Ni$_{2}$MnBr$_{6}$ (C2/m) by r²SCAN+U+rVV10 -> E$_{f}$ -0.9 eV/atom
La$_{5}$Pt$_{2}$O$_{12}$ (C2/m) by r²SCAN -> Pugh ratio (K/G) 2.61, longitudinal acoustic velocity 5.36 km s⁻¹, transverse sound velocity 2.70 km s⁻¹, average acoustic velocity 3.03 km s⁻¹, Debye characteristic temperature 362 K, κ$_{L}$,min 0.96 W m-1 K-1
CsDyMnS$_{3}$ (Cmcm) by r²SCAN+rVV10 -> effective mass of electrons 2.50 m0
La3CoSb (Pm-3m) by r²SCAN+rVV10 -> DOS at the Fermi level (SOC included) 0.64 per eV per atom
Pt3Si (C2/m), interstitial Be by r²SCAN -> interstitial beryllium binding energy -0.68 eV, lattice volume expansion due to a single beryllium interstitial 14.5 Å^3, net cell magnetic moment change ΔM for one added Be atom 0.00 μ_B
Fe4CoSiB2 (I4/mcm) by r²SCAN -> site magnetic moment (max.) 2.27 μ_B, magnetic polarization J 1.52 T, unsigned degree of spin polarisation at E$_{F}$ 54 %, E(lowest non-FM order) − E(FM) 17 meV per magnetic atom [experiment: Fe4CoSiB2 (alloy, tetragonal Cr5B3 type, I4/mcm): saturation moment per atom = 0.905 μB (5 K, SQUID magnetometry)]
SnSb$_{11}$ (P3m1), substitutional Ge on the Sn site, 1 of 4 replaced by PBEsol -> mean density of states in a window of roughly ±0.4 eV centred on E$_{F}$ 0.300 states/eV per atom
Sc6SiGeS4 (Pmmm), 1 + 1 superlattice by revTPSS (remark: doubtful: it includes the strain energy of another functional's geometry) -> E$_{f}$ -1.6 eV/atom
Nb2Re2S5Te3 (P3m1), -1% biaxial strain in the (0001) plane by PBEsol+DMFT -> largest persistent d-electron local moment in the paramagnet 0.221 μ_B, largest instantaneous d-shell magnetic moment 1.693 μ_B, quasiparticle mass enhancement 1.060
Pt$_{2}$Au$_{2}$ZrO$_{5}$ (C2/m) by r²SCAN -> site magnetic moment (max.) 0.44 μ_B, magnetic polarization J 0.00 T, E(lowest non-FM order) − E(FM) -6 meV per magnetic atom
Pd$_{5}$Pt$_{4}$Si$_{4}$ (I4/m) by r²SCAN -> Pd 4d partial density of states at the Fermi level per eV per Pd atom 0.17, Pt 5d partial density of states at the Fermi level per eV per Pt atom 0.17, Si 3p partial density of states at the Fermi level per eV per Si atom 0.21
Be2AlP5 (I-4) by LAK -> magnetization M 0.0 μ_B/atom